Simulation summary

r²SCAN run on Au2La8Zn [C2/m, No. 12] finished: reflectivity at 450 nm = 65 %, reflectivity at 550 nm = 67 %, reflectivity at 633 nm = 67 %, reflectivity at 650 nm = 67 %
r²SCAN run on BiC2Cs2O6 [C2/m, No. 12] finished: net magnetization = 0.0 μB per atom
r2SCAN+U run on trirutile iron(III) tellurate, absolute temperature 600 K finished: phononic part of the thermal conductivity for heat flow along the crystallographic a axis = 8.2 W/m·K, b-direction phonon thermal conductivity kph = 8.2 W/m·K, c-axis lattice thermal conductivity = 9.1 W/m·K
r²SCAN run on Cu6GePd12 [R-3, No. 148] finished: formation energy from the elements = -0.1 eV atom⁻¹
r²SCAN run on TiIrCoSi [F-43m], (110) surface, 8.3 Å film (remark: not the ground state) finished: average DOS within approximately ±0.2 eV of the Fermi level = 0.381 states/eV per atom, near-EF spin polarization = 22.83 %, max. atomic spin moment ms = 1.499 Bohr magnetons
r²SCAN run on Lu4O12Zr3 [P-1, No. 2] finished: energy above the convex hull = 0.0 meV/atom, cohesive energy = 7.42 eV atom⁻¹, ρ = 8.04 g/cm3
r²SCAN run on BeO [I4/m] finished: formation energy from the elements = -2.9 eV atom⁻¹; vs expt.: BeO (P63mc): formation enthalpy = -611 kJ/mol (298 K)
r²SCAN run on C6Ca [P6_3/mmc, No. 194] finished: imaginary part of the dielectric constant due to interband transitions at 0.5 eV = 20, imaginary part of the dielectric constant due to interband transitions at 0.75 eV = 6.9, imaginary part of the dielectric constant due to interband transitions at 1 eV = 3.5, imaginary part of the dielectric constant due to interband transitions at 1.25 eV = 2.6, imaginary part of the dielectric constant due to interband transitions at 1.5 eV = 2.1, imaginary part of the dielectric constant due to interband transitions at 2 eV = 2.0
r²SCAN run on Se4TiZr2 [C2/m, No. 12] finished: ρλ along the worst axis = 57.0 ×10⁻¹⁶ Ω m²
r2SCAN+rVV10 run on As4Ba3In2 [C2/m, No. 12], absolute temperature 300 K finished: median velocity of phonons carrying heat along the best-conducting direction = 1.1 km/s, median lifetime of phonons carrying heat along the best-conducting direction = 8.4 ps
r2SCAN + SOC run on BrF2Gd [R-3m, No. 166] finished: spin contribution to the magnetization = 1.13 T
HSE06 run on Rb2Cu3AcF12 [R-3m] finished: calculated Eg (one spin channel) = 7.48 eV
r²SCAN run on As3Ca2Cu4Sn [P-4m2, No. 115] finished: Ca 3d contribution to N(EF) in states per eV per Ca atom = 0.14, Cu 3d contribution to N(EF) in states per eV per Cu atom = 0.15, Sn 5s contribution to N(EF) in states per eV per Sn atom = 0.13, Sn 5p contribution to N(EF) in states per eV per Sn atom = 0.43, As 4s contribution to N(EF) in states per eV per As atom = 0.033, As 4p contribution to N(EF) in states per eV per As atom = 0.39
GGA-PBEsol run on barium molybdate(VI) [P2_1/m, No. 11] finished: K0 = 40 GPa; vs expt.: BaMoO4 (scheelite, I41/a): bulk modulus = 56 GPa (high-pressure synchrotron powder X-ray diffraction)
r2SCAN+rVV10 with HSE06 band edges run on HfN(100) (Fm-3m) on a Li2Se(110) (Fm-3m) substrate (remark: this method failed a lab check: a barrier's change between two metals on one substrate) finished: φBn = 0.697 eV, φBp = 2.98 eV
r²SCAN run on Cu6FeS8Sn [F-43m, No. 216] finished: Sn 5p PDOS per atom integrated over occupied states = 2.0, S 3p PDOS per atom integrated over occupied states = 4.8, band center ε_3p − EF of occupied S states = -3.71 eV